- HgBr2 (Cmc21, 298 K): formation enthalpy (measured) -169.4 kJ/mol